[r2SCAN+U] CrTaO4 (chromium tantalum oxide) (Cmmm): average volume per atom = 11 Å³ per atom
[GFN1-xTB (tight binding)] Ti3SeS (Cmcm): average volume per atom = 18 Å³ per atom
[DFT (r2SCAN)] marcasite FeS2 (Pnnm), +1.5% isotropic strain within the (001) plane: average volume per atom = 14 Å³ per atom; vs experiment: unstrained FeS2 (Pnnm): volume = 13.61 Å³/atom (diffraction)
[DFT-PBEsol] Au1 In1 S1 Se1 (P4mm): average volume per atom = 21 Å³ per atom
[hybrid DFT (HSE06)] cubic Ag3PO4: average volume per atom = 14 Å³ per atom; vs experiment: volume = 13.68 Å³/atom (diffraction)
[optB88-vdW] Ag1 Al1 Se4 Si1 (I-4): average volume per atom = 25 Å³ per atom
[DFT (r2SCAN)] TaNb4N5 (tantalum niobium nitride) (R-3m), at 3 gigapascals: average volume per atom = 11 Å³ per atom
[HSE06+D3] Cl4 S1 Se3 Y4 (Fmm2): average volume per atom = 29 Å³ per atom
[vdW-DF3-opt2] Ti2AgAl8 intermetallic (P4/mmm): average volume per atom = 17 Å³ per atom
[r2SCAN+rVV10] C30H18N4 (P-1): average volume per atom = 10 Å³ per atom; vs experiment: volume = 10.63 Å³/atom (295 K, diffraction)
[DFT (r2SCAN)] BaCu2TiS4 (barium copper titanium sulfide) (I222): average volume per atom = 23 Å³ per atom
[DFT (r2SCAN)] HfMnCoRh (F-43m), +1% uniaxial strain along [001]: average volume per atom = 15 Å³ per atom